DFT results

According to PW91, titanium monosulfide (TiS) (P-6m2, No. 187) (remark: doubtful) has a density of states within about 0.2 eV of the Fermi level of 0.218 states/eV per atom.
Experimentally, V (Im-3m) at ambient pressure has a plasma energy of 4.92 eV (from infrared Drude fit, optical). According to DFT-LDA, vanadium (V) (Im-3m, No. 229) (under 4 GPa) has a density of states within about 0.2 eV of the Fermi level of 1.643 states/eV per atom, a mean Fermi velocity of 4.304 10⁵ m/s, a Drude plasma energy (mean over directions) of 8.933 eV and a resistivity times mean free path, ρλ (mean over directions) of 3.186 10⁻¹⁶ Ω m².
At the DFT (PBEsol) level, Mo2Al3 (I4/mmm) shows a density of states within about 0.2 eV of the Fermi level of 0.551 states/eV per atom, a shear modulus (Hill average) of 63.97 GPa, a Young's modulus (Hill average) of 168.2 GPa, an elastic constant C11 of 179.8 GPa, an elastic constant C12 of 147.7 GPa and an elastic constant C13 of 113.7 GPa.
According to r2SCAN+rVV10, LuIn3 (Pm-3m) has a density of states within about 0.2 eV of the Fermi level of 0.418 states/eV per atom.
According to DFT (PBE), hcp scandium has a density of states within about 0.2 eV of the Fermi level of 2.024 states/eV per atom and a mean Fermi velocity of 2.244 10⁵ m/s.
At the WC level, hexagonal close-packed lutetium (uniaxial [0001] strain of +1%) shows a density of states within about 0.2 eV of the Fermi level of 1.631 states/eV per atom and a mean Fermi velocity of 3.241 10⁵ m/s.
According to DFT (PBEsol), D022 vanadium trialuminide (I4/mmm, No. 139) (+3% biaxial strain in (001), no Poisson relaxation) (remark: doubtful) has a density of states within about 0.2 eV of the Fermi level of 0.233 states/eV per atom.
According to DFT (PBEsol), NbBGe2 (R3m, No. 160) has a density of states within about 0.2 eV of the Fermi level of 0.327 states/eV per atom and a mean Fermi velocity of 6.594 10⁵ m/s.
In experiments on Ir (Fm-3m), the shear modulus is 200 GPa, the Young's modulus is 530 GPa, the C11 is 580 GPa (single crystal, 300 K) and the C12 is 242 GPa (fcc, 298 K). According to r2SCAN meta-GGA, face-centered cubic iridium has a density of states within about 0.2 eV of the Fermi level of 0.888 states/eV per atom, a mean Fermi velocity of 8.115 10⁵ m/s, a shear modulus (Hill average) of 242.9 GPa, a Young's modulus (Hill average) of 600.0 GPa, an elastic constant C11 of 638.7 GPa and an elastic constant C12 of 246.9 GPa.
According to PW91, NaCl-type indium phosphide has a density of states within about 0.2 eV of the Fermi level of 0.526 states/eV per atom.
At the revPBE level, WNbTaC3 (I4mm, No. 107) shows a density of states within about 0.2 eV of the Fermi level of 0.377 states/eV per atom.
According to WC, Pd5Ca (P6/mmm, No. 191) has a density of states within about 0.2 eV of the Fermi level of 0.876 states/eV per atom.
According to optB86b-vdW, ThCr2Si2-type BaPd2As2 (I4/mmm) has a density of states within about 0.2 eV of the Fermi level of 0.443 states/eV per atom.
According to r2SCAN meta-GGA, PdAl (P213) has a density of states within about 0.2 eV of the Fermi level of 0.254 states/eV per atom.
At the PW91 level, B32 GaLi (remark: doubtful) shows a density of states within about 0.2 eV of the Fermi level of 0.144 states/eV per atom.
According to DFT-LDA, Ta3ZrGe4 (Pmm2, No. 25) has a density of states within about 0.2 eV of the Fermi level of 0.456 states/eV per atom.
At the r2SCAN meta-GGA level, Mo2Ta (P-3m1, No. 164) shows a density of states within about 0.2 eV of the Fermi level of 0.481 states/eV per atom and a mean Fermi velocity of 7.356 10⁵ m/s.
At the WC level, B2 ruthenium aluminide (Pm-3m, No. 221) shows a density of states within about 0.2 eV of the Fermi level of 0.797 states/eV per atom and a mean Fermi velocity of 5.544 10⁵ m/s.
At the DFT (PBEsol) level, titanium aluminide (TiAl) (P-3m1, No. 164) shows a density of states within about 0.2 eV of the Fermi level of 0.756 states/eV per atom, a mean Fermi velocity of 3.699 10⁵ m/s, a Drude plasma energy (mean over directions) of 4.372 eV, a Drude plasma energy (in the basal plane) of 5.035 eV, a Drude plasma energy (along c) of 2.576 eV and a resistivity times mean free path, ρλ (mean over directions) of 11.02 10⁻¹⁶ Ω m².
At the DFT (PBEsol) level, TaNb (Cmmm) shows a density of states within about 0.2 eV of the Fermi level of 1.384 states/eV per atom, a mean Fermi velocity of 5.436 10⁵ m/s, a shear modulus (Hill average) of 54.83 GPa, a Young's modulus (Hill average) of 150.4 GPa, a Poisson's ratio (Hill average) of 0.372 and a longitudinal speed of sound in a polycrystal of 4.560 km/s.
According to r2SCAN meta-GGA, Cu2LaSi2 (I4/mmm, No. 139) has a density of states within about 0.2 eV of the Fermi level of 0.273 states/eV per atom, a Drude plasma energy (mean over directions) of 4.999 eV, a Drude plasma energy (in the basal plane) of 4.978 eV, a Drude plasma energy (along c) of 5.040 eV, a resistivity times mean free path, ρλ (mean over directions) of 15.38 10⁻¹⁶ Ω m² and a resistivity times mean free path, ρλ (in the basal plane) of 16.26 10⁻¹⁶ Ω m².
When Ni (Fm-3m) is measured, the ordered moment is 0.62 μB (for Ni, neutron scattering). At the DFT (PBE) level, Ni (Fm-3m) shows a density of states within about 0.2 eV of the Fermi level of 1.645 states/eV per atom, a mean Fermi velocity of 2.884 10⁵ m/s, a spin polarisation near the Fermi level of -78.99 % and a largest spin moment on one atom of 0.686 μB.
According to DFT (PBE), MoSiC2 (P6_3mc, No. 186) has a density of states within about 0.2 eV of the Fermi level of 0.342 states/eV per atom.
Experiment gives unstrained TiN (Fm-3m) a plasma energy of 7 eV. According to r2SCAN meta-GGA, rock-salt TiN (Fm-3m) (+2% uniaxial strain along [111], other dimensions held) has a density of states within about 0.2 eV of the Fermi level of 0.422 states/eV per atom, a mean Fermi velocity of 7.065 10⁵ m/s, a Drude plasma energy (mean over directions) of 7.706 eV, a Drude plasma energy (in the basal plane) of 7.779 eV, a Drude plasma energy (along c) of 7.558 eV and a resistivity times mean free path, ρλ (mean over directions) of 6.084 10⁻¹⁶ Ω m².
According to r2SCAN meta-GGA, CuAu3 (Pm-3m, No. 221) (remark: doubtful) has a density of states within about 0.2 eV of the Fermi level of 0.244 states/eV per atom.
According to DFT (PBEsol), AlCuIr (F-43m, No. 216) has a density of states within about 0.2 eV of the Fermi level of 0.461 states/eV per atom, a mean Fermi velocity of 4.845 10⁵ m/s, a shear modulus (Hill average) of 8.73 GPa, a Young's modulus (Hill average) of 25.77 GPa, an elastic constant C11 of 187.2 GPa and an elastic constant C12 of 166.0 GPa.
According to revTPSS, SnMgO2 (R3m, No. 160) (lattice fixed to that of MgZnO2) has a density of states within about 0.2 eV of the Fermi level of 0.174 states/eV per atom and a mean Fermi velocity of 4.701 10⁵ m/s.
At the r2SCAN meta-GGA level, Ta2Ru3Ti (P-3m1, No. 164) shows a density of states within about 0.2 eV of the Fermi level of 1.022 states/eV per atom, a Drude plasma energy (mean over directions) of 5.026 eV, a Drude plasma energy (in the basal plane) of 4.873 eV, a Drude plasma energy (along c) of 5.321 eV, a resistivity times mean free path, ρλ (mean over directions) of 8.194 10⁻¹⁶ Ω m² and a resistivity times mean free path, ρλ (in the basal plane) of 8.441 10⁻¹⁶ Ω m².
At the DFT (PBEsol) level, B33 nitinol (Cmcm, No. 63) shows a density of states within about 0.2 eV of the Fermi level of 0.669 states/eV per atom, a mean Fermi velocity of 2.119 10⁵ m/s, a Drude plasma energy (mean over directions) of 2.777 eV and a resistivity times mean free path, ρλ (mean over directions) of 21.45 10⁻¹⁶ Ω m².
According to DFT-LDA, rock-salt NbC (Fm-3m) has a density of states within about 0.2 eV of the Fermi level of 0.357 states/eV per atom and a mean Fermi velocity of 8.247 10⁵ m/s.
At the DFT (PBEsol) level, InAg (P3m1, No. 156) (remark: doubtful) shows a density of states within about 0.2 eV of the Fermi level of 0.322 states/eV per atom and a mean Fermi velocity of 10.19 10⁵ m/s.
At the DFT (PBEsol) level, ordered PdGe0.5Si0.5 (P2_1, No. 4) shows a density of states within about 0.2 eV of the Fermi level of 0.300 states/eV per atom.